DFT results

r²SCAN predicts that the magnesium nickel selenide Mg2NiSe4 (space group Imma, No. 74) has a density of 4.557 g/cm³, a mean distance to the nearest neighbour of 2.480 Å, a lattice constant a of 7.319 Å, a lattice constant b of 7.660 Å, a lattice constant c of 11.00 Å and a mean distance from the Se site to its 4 nearest neighbours of 2.560 Å. r²SCAN predicts that intermetallic Sc2MgPt4Ga (space group R-3m, No. 166) has a mean Bader basin volume (Sc) of 9.5 Å³, a mean Bader basin volume (Mg) of 5.3 Å³, a mean Bader basin volume (Pt) of 23.5 Å³ and a mean Bader basin volume (Ga) of 12.5 Å³. r²SCAN predicts that the samarium silver uranium oxide SmAgUO5 (space group P2_1/c, No. 14) has an energy of formation of -2.9 eV per atom. r²SCAN predicts that the (013) surface of TiNiSi-type NbOsSi has a surface energy of 2.6 J/m². r²SCAN+rVV10 gives Rb2SiTe3 (space group C2/m) an electron mass (along b) of 0.57 m_e, an electron mass (at 18° from [101]) of 0.67 m_e and an electron mass (at 3° from [10−1]) of 2.2 m_e. r²SCAN+rVV10 gives the lanthanum yttrium telluride LaYTe6 (space group Amm2, No. 38) a width of hyperbolic range of 1.95 eV and a mean interband ε2 from 800 to 2500 nm of 16. r²SCAN+rVV10 gives the bismuth tin selenide Bi2SnSe4 (space group R-3m, No. 166) a shear modulus of 23 GPa and a Young's modulus of 56 GPa. B3LYP predicts that AuSe (gold monoselenide) (space group C2/m, No. 12) (remark: it relaxed far from the starting structure) has a calculated band gap of 2.1 eV. As measured, it has a band gap of 0.6 eV (α, bulk). MACE-MPA-0 (machine-learned potential) gives RbK4CuO2S (space group P4/mmm) a lowest optical phonon at the zone centre (negative if imaginary) of 35.80 cm⁻¹. r²SCAN+rVV10 gives the calcium lanthanum selenide CaLa6Se8 (space group Fm-3m, No. 225) an absorption of a small sphere in water (400 to 700 nm) of 8.6 μm²/μm³ and an absorption of a small sphere in water (700 to 1350 nm) of 27 μm²/μm³. r²SCAN gives the silver copper fluoride AgCuF6 (space group P312, No. 149) (at T = 300 K) a frequency below which heat is carried in 100 nm grains (50%) of 78 cm-1 and a frequency below which heat is carried in 100 nm grains (90%) of 153 cm-1. mBEEF predicts that La6GeAs2 (space group Amm2, No. 38) (remark: doubtful: the cells may differ in a second way, such as a distortion that only some of them made, so their differences needn't come from the stated change) has a density of states within about 0.2 eV of the Fermi level of 1.200 states/eV per atom. r²SCAN gives intermetallic GdZnGa (space group P6_3/mmc, No. 194) a volume of 20 Å³ per atom. r²SCAN+rVV10 gives the cesium copper sulfide CsCu3S2 (space group P-3m1, No. 164) a rms displacement at 298 K (Cs, c) of 0.170 Å, a rms displacement at 298 K (Cs, perpendicular to c) of 0.161 Å, a rms displacement at 298 K (Cu, c) of 0.170 Å, a rms displacement at 298 K (Cu, perpendicular to c) of 0.149 Å, a rms displacement at 298 K (S, c) of 0.152 Å and a rms displacement at 298 K (S, perpendicular to c) of 0.154 Å. r²SCAN gives the yttrium copper gold silicide YCuAuSi2 (space group I-4m2, No. 119) a wavelength (dip in reflectance) of 530 nm and a reflectance (dip in reflectance) of 44 %. r²SCAN predicts that the plutonium iron carbide PuFeC2 (space group P4/nmm, No. 129) has a plasma frequency of 1.22 eV, a rms Fermi velocity of 1.28 ×10⁵ m/s, a resistivity times mean free path of 46.7 ×10⁻¹⁶ Ω m², a lowest plasma frequency of 1.14 eV, a highest plasma frequency of 1.36 eV and a resistivity times mean free path along best axis of 38.2 ×10⁻¹⁶ Ω m². r²SCAN predicts that intermetallic RhSn2 (space group Fm-3m, No. 225) has a volume of 21 Å³ per atom. In experiments on RhSn2 (I4/mcm), the volume is 19.25 Å³/atom (diffraction). r²SCAN+U, of the electrons alone, at long wavelengths predicts that the lanthanum tungsten oxide La2W2O9 (space group P2_1/c, No. 14) has a birefringence of 0.110 and a refractive index of 2.158. r²SCAN gives the barium bismuth plutonium oxide Ba3Bi2PuO9 (space group P-3m1, No. 164) an electron mass (in the ab plane) of 27 m_e and an electron mass (along c) of 11 m_e. r²SCAN gives intermetallic Ta3Ir4Al (space group P4/mmm, No. 123) a states at the Fermi level per eV per atom of its element (Ta 5d) of 0.91, a states at the Fermi level per eV per atom of its element (Ir 5d) of 0.32 and a states at the Fermi level per eV per atom of its element (Al 3p) of 0.10. r²SCAN predicts that the calcium nickel arsenide Ca3Ni2As3 (space group Cmcm, No. 63) has an interband ε2 (0.5 eV) of 33, an interband ε2 (0.75 eV) of 14, an interband ε2 (1 eV) of 9.7, an interband ε2 (1.25 eV) of 9.6, an interband ε2 (1.5 eV) of 13 and an interband ε2 (2 eV) of 6.4. r²SCAN gives YIrGa3 (space group Pm-3m) an energy of formation of -0.7 eV per atom. r²SCAN + spin-orbit coupling predicts that electrons as charge carriers in Ag3In(AsO4)2 (space group C2/m, No. 12) (remark: The undoped crystal's own electrons and holes change the coefficient by 10 μV/K or more up to 10¹⁸ per cm³ at 900 K, and the second set's often at heavier doping and lower temperature too. Those values hang on the gap, and on giving electrons and holes the same relaxation time. r2SCAN usually makes a gap too narrow. HSE06 gives these bands a gap of 2.00 eV) has a highest power factor over relaxation time (300 K) of 2.3 ×10¹⁰ W/(m K² s), a highest power factor over relaxation time (600 K) of 6.4 ×10¹⁰ W/(m K² s) and a highest power factor over relaxation time (900 K) of 12 ×10¹⁰ W/(m K² s). r²SCAN+rVV10 predicts that LiPbInCl6 (space group P-31c) has a mean electron mass of 1.20 electron masses.